{"formula": "In4AlP5", "sg": "I-4m2", "measured": "Al0.2In0.8P (P63mc): band gap 1.8 eV (nanostructure, 300 K, broad cathodoluminescence peak assigned to the shell)", "xc": "GGA-PBEsol", "theoretical lowest direct bandgap [eV]": 0.960}
{"formula": "R-3c Al2O3(11-23) on F-43m BN(100)", "xc": "r²SCAN+rVV10", "W_sep [J/m^2]": 3.17, "shortest distance across the interface [Å]": 1.46, "dipole potential step across the interface [eV]": -1.95}
{"formula": "Y2CuAuO4", "sg": "P-6m2", "xc": "r²SCAN", "root-mean-square displacement of Y along one axis at 298 K [Å]": 0.091, "root-mean-square displacement of Cu along one axis at 298 K [Å]": 0.116, "root-mean-square displacement of Au along one axis at 298 K [Å]": 0.103, "root-mean-square displacement of O along one axis at 298 K [Å]": 0.090}
{"formula": "Ca2Sn2As3", "sg": "C2/m", "xc": "r²SCAN+rVV10", "theoretical E_g [eV]": 0.00}
{"formula": "Ca", "sg": "R-3m", "measured": "Ca (fc cubic, Fm-3m): density 1.55 g/cm³ (293 K)", "xc": "r²SCAN", "theoretical density [g/cc]": 1.54}
{"formula": "TaZr3C2N2", "sg": "P-6m2", "case": "on the lattice of TaNb3C2N2", "xc": "r²SCAN", "bulk resistivity at room temperature [μΩ-cm]": 28.8}
{"formula": "La2RuPd", "sg": "P4/mmm", "xc": "PET-OMat-S (machine-learned potential)", "cell volume per atom [Å³ per atom]": 23.7}
{"formula": "La3Y2Si2O12", "sg": "C2/m", "xc": "GGA-PBEsol", "K_0 [GPa]": 157}
{"formula": "Ac3PbC", "sg": "Pm-3m", "xc": "r²SCAN", "formation energy [eV/atom]": -0.37}
{"formula": "Ac2O2Se", "sg": "P-3m1", "xc": "r²SCAN", "ω_max [cm^-1]": 496, "frequency of the uppermost LO branch as q → 0 [cm^-1]": 495, "average phonon wavenumber [cm^-1]": 197, "T_D derived from the average phonon frequency [K]": 379, "maximum phonon gap width Δω_max [cm^-1]": 13, "ZPE [meV per atom]": 36.7}
{"formula": "ScIrIn5", "sg": "P4/mmm", "xc": "r²SCAN", "shear modulus μ [GPa]": 33.6, "elastic modulus [GPa]": 89.3, "transverse contraction ratio": 0.33, "theoretical density [g/cc]": 8.78, "bulk modulus (K) [GPa]": 86.8, "universal anisotropy index A^U": 0.23}
{"formula": "Ga2Al4O8(O2)", "sg": "Pnnm", "xc": "r²SCAN", "cell volume per atom [Å³ per atom]": 12.0}